DFT results

compound, symmetry, system, method, result, experimental value
Tl2CdSnSe4, "I-42m, no. 121", -, r²SCAN, electronic permittivity 8.49, -
CdCr2O5, "Cmcm, no. 63", -, r²SCAN, magnetic moment 0.50 μB per atom, -
MnSbS3, "R-3, no. 148", "-2.4% (0001) biaxial strain, out-of-plane dimension fixed", rVV10, calculated band gap 0.36 eV, -
Nb-doped WS2 (10^19.5 cm⁻³) grown at 1100 °C with an anion share of 0.5, -, -, VASP (PBEsol), log10 of the holes per cm³ 18.99; acceptor level 0.110 eV; log10 of the solubility per cm³ 20.76; supersaturation -0.813 eV, -
zinc-blende ZnS, F-43m, -, DFT-LDA, shear modulus (Hill average) 37.84 GPa; Young's modulus (Hill average) 99.18 GPa; elastic constant C11 117.8 GPa; elastic constant C12 71.83 GPa; elastic constant C44 52.88 GPa; Poisson's ratio (Hill average) 0.310, "shear modulus 31.8 GPa (β, polycrystal), Young's modulus 74 GPa (polycrystal, standard CVD), C11 100 GPa (sphalerite, single crystal, 298 K), C12 65.3 GPa (cubic, 293 K), C44 46.3 GPa (zinc blende), Poisson's ratio 0.28 (Cleartran grade)"
Li2AlGaTe4, "I-4, no. 82", -, DFT-LDA, volume 28.4 Å³ per atom, -
B2NP, P-4m2, -1% biaxial strain in the (001) plane, PBE0@PBE, calculated smallest direct gap 2.786 eV, -
LuSc(BO3)2, P2/c, -, r²SCAN, density-of-states mass of the electrons 2.25 mₑ; electron mass in the lightest direction 1.74 mₑ; electron mass in the heaviest direction 2.73 mₑ; electrons' distance to the next band at their edge 0.16 eV; density-of-states mass of the holes 3.13 mₑ; hole mass in the lightest direction 1.26 mₑ, -
ZnFe2Se4, "I-4, no. 82", -, r²SCAN+rVV10, density 5.04 g/cm³; cohesive energy 3.64 eV/atom, -
cadmium germanium nitride (CdGeN2), "R-3m, no. 166", -, GGA-PBE, lowest optical phonon at the zone centre (negative if imaginary) 75.28 cm⁻¹, -
"MoS2: monolayer MoS2 with 3 Mo removed, structure 05e8a1", -, -, r²SCAN, energy from the start -0.25 eV, -
Hg3Se2Br2, "I2_13, no. 199", -, r²SCAN+rVV10, volume 29.1 Å³ per atom, Hg3Se2Br2 (C2/m): volume 28.79 Å³/atom (diffraction)